Calculated properties

When BaPdI$_{4}$O$_{12}$ in P1 (single point on the r2SCAN geometry) is calculated with mBJ, the calculated E$_{gap}$ is 2.51 eV. When it is measured, the band gap is 1.97 eV (UV-vis diffuse reflectance).
We ran rVV10 on SrGe3Te4 in Pm (remark: doubtful) and found that its CBM effective mass is 0.26 m₀.
When C$_{11}$H$_{15}$ClN$_{4}$O$_{2}$ in P$\bar{1}$ is calculated with r2SCAN meta-GGA, the r2SCAN band gap without spin-orbit coupling is 2.30 eV.
We ran r2SCAN meta-GGA on Sn$_{23}$Fe$_{6}$ in Fm$\bar{3}$m and found that its volume is 23.0 A^3/atom.
When NbBa$_{3}$O$_{6}$ in P1 is calculated with r²SCAN + spin-orbit coupling, the magnetic anisotropy energy density is 0.0036 MJ/m³, the E$_{MAE}$ is 0.0020 meV per magnetic atom and the magnetic polarization J (spin only) is 0.07 T.
We ran OFR2 on CuMoTi in P4/nmm (remark: doubtful: it includes the strain energy of another functional's geometry) and found that its enthalpy of formation is -0.17 eV per atom.
We ran r²SCAN+rVV10 on tetragonal MoO$_{2}$(100) on a tetragonal PrOI(001) substrate (remark: this method failed a lab check: work of separation) and found that its ideal work of separation (W$_{sep}$) is 0.176 J m⁻².
When SnGaO$_{2}$ in R$\bar{3}$m is calculated with r2SCAN meta-GGA, the D(E$_{F}$) is 0.10 per eV per atom.
We ran r²SCAN+U on FeMn$_{2}$F$_{8}$ in I$\bar{4}$2m and found that its width of the hyperbolic region is 0.47 eV and its mean imaginary dielectric constant ε₂ due to interband transitions at wavelengths of 800 to 2500 nm is 1.5.
When NiCdC$_{2}$O$_{6}$ in R$\bar{3}$ ((0001)-plane biaxial strain: -2%) is calculated with DFT (PBEsol), the volume is 9.9 A^3/atom.
When a film of CsCl-type TbZn(110) on rhombohedral RbSmO$_{2}$(10$\bar{1}$4) is calculated with r²SCAN+rVV10 with HSE06 band edges (remark: this method failed a lab check: a barrier's change between two metals on one substrate; 4f levels left out), the E$_{c}$ − E$_{F}$ at the interface is 0.40 eV and the E$_{F}$ − E$_{v}$ at the interface is 4.48 eV.
When AlCr$_{5}$ in C2/m is calculated with PET-OMat-S (machine-learned potential), the volume is 12.0 A^3/atom.
We ran r2SCAN meta-GGA on AuCu$_{2}$Pd in Pmmn and found that its R at λ = 450 nm is 54 %, its R at λ = 550 nm is 61 %, its R at λ = 633 nm is 64 % and its R at λ = 650 nm is 65 %.
When Sb$_{2}$Te$_{3}$ in C2/m (temperature: 600, carriers: electrons, doping: 19) is calculated with AMSET, without screening, in r²SCAN with spin-orbit coupling, the thermoelectric power from AMSET for 10¹⁹ electrons/cm³ at 600 K is -277 μV/K.
We ran HSE06 hybrid DFT on a nanosheet of ordered GeS$_{1.5}$Te$_{0.5}$ and found that its density of electronic states g(E) within roughly 0.2 eV on either side of the Fermi level is 0.171 states/eV per atom.
When a nanosheet of Ag$_{2}$TeI$_{6}$ is calculated with HSE06 hybrid DFT, the calculated widest gap in the density of states around E$_{F}$ is 2.478 eV and the calculated gap between the highest occupied and lowest unoccupied levels is 2.478 eV.
We ran HSE06 hybrid DFT on interstitial O next to interstitial O in beta-Si3N4 in P63/m (remark: O_i–O_i can rearrange into a lower defect) and found that its metastable E(2−/3−) - E$_{VBM}$ is 5.09 eV and its metastable E$_{CBM}$ - E(2−/3−) is 0.68 eV.
When Al$_{2}$CO in I$\bar{4}$2d is calculated with r2SCAN meta-GGA (remark: signs depend on the cell's orientation), the piezoelectric strain coefficient d$_{14}$ is -1.5 pC/N and the piezoelectric strain coefficient d$_{36}$ is -1.1 pC/N.
We ran r2SCAN meta-GGA on InCdTi$_{10}$ in C2/m (-3% uniaxial strain parallel to [100]) and found that its maximum distance from Cd to its first-shell neighbors is 3.001 Å and its mean transverse strain ε$_{trans}$ is 1.273 %.
When Ga8Al in I4/mmm is calculated with r2SCAN meta-GGA, the width of the hyperbolic region is 0.00 eV and the mean imaginary dielectric constant ε₂ due to interband transitions at wavelengths of 800 to 2500 nm is 38.
We ran r2SCAN meta-GGA on PbPdMg$_{5}$ in P4/mmm and found that its ε″ (interband, 3 eV) is 11 and its ε″ (interband, 5 eV) is 3.0.
When CuBa$_{4}$Sb$_{3}$O$_{12}$ in Im$\bar{3}$m is calculated with r2SCAN meta-GGA, the √⟨u²⟩ per Cartesian component for Ba at 298 K is 0.081 Å, the √⟨u²⟩ per Cartesian component for Cu at 298 K is 0.105 Å, the √⟨u²⟩ per Cartesian component for Sb at 298 K is 0.056 Å and the √⟨u²⟩ per Cartesian component for O at 298 K is 0.093 Å.
We ran r2SCAN meta-GGA on BiBa$_{2}$F$_{8}$ in Imm2 and found that its √⟨u_a²⟩ of F at 298 K is 0.133 Å, its RMS atomic displacement (F, b axis, 298 K) is 0.147 Å and its rms vibrational amplitude of fluorine in the c direction at 298 K is 0.143 Å.
When WIn$_{6}$O$_{12}$ in R$\bar{3}$ (+2.4% uniaxial strain parallel to [0001]) is calculated with DFT (PBEsol), the reciprocal of the direction-averaged inverse hole effective mass is 7.642 m₀, the energy relative to the unstrained structure is 3.837 meV atom⁻¹ and the σ$_{uniaxial}$ (tensile > 0) is 4.244 GPa.
When MgPb$_{4}$S$_{3}$Se$_{2}$ in I4mm is calculated with HSE06 hybrid DFT, the calculated E$_{gap}$ is 1.25 eV.
When Ni4B3 in Pnma (at 600 K) is calculated with r2SCAN meta-GGA (remark: metallic, and in good metals electrons carry most of the heat; the lattice part leaves out scattering by electrons, so may be too high), the lattice component of thermal conductivity (κ$_{l}$) is 4.1 W/(m·K), the lattice thermal conductivity κ$_{pure}$ of isotopically pure material is 4.1 W/(m·K), the lattice thermal conductivity at a grain size of 100 nm is 3.3 W/(m·K), the phonon thermal diffusivity is 0.87 mm²/s, the volumetric heat capacity at constant volume is 4.69 MJ/(m³ K) and the anharmonic phonon line width in % of frequency (heat-capacity-weighted average) is 3.7.
We ran PBEsol+DMFT at 600 K with a fixed double counting, paramagnetic on Mn5Co6Ga in Cmmm and found that its paramagnetic DMFT band gap is 0.0 eV, its largest DMFT instantaneous local moment m$_{inst}$ along the spin quantisation axis is 3.50 μB and its max. long-lived local moment m$_{z}$ (DMFT, PM phase) is 3.30 μB.
When a (021)-oriented AlIrTa surface in Cmcm is calculated with r2SCAN meta-GGA, the workfunction is 4.18 eV.
We ran r²SCAN+rVV10 with HSE06 band edges on N on S's site in As2SeS2 in P21/c (site 4e at 0.37 0.63 0.38) (remark: further charges may be stable) and found that its unpaired-spin count for q = +2 is 1, its unpaired-spin count for q = 0 is 1 and its unpaired-spin count for q = -1 is 0.00.
When a neutral oxygen vacancy (V$_{O}$) (site 3 of 3) in HfY$_{2}$MgO$_{6}$ in P2$_{1}$/c (vs. pure elements, 40 atoms/cell) is calculated with HSE06 hybrid DFT (remark: doubtful: it includes the strain energy of another functional's geometry), the formation energy is 6.85 eV.
When Zr6Ru7Al16 in Fm-3m is calculated with r2SCAN meta-GGA, the mean Bader atomic volume of zirconium is 16.5 Å^3, the mean Bader atomic volume of ruthenium is 32.6 Å^3 and the mean Bader atomic volume of aluminum is 8.6 Å^3.
We ran r2SCAN meta-GGA on PdNi$_{2}$Cr in P4/mmm and found that its enthalpy of formation is 0.02 eV per atom.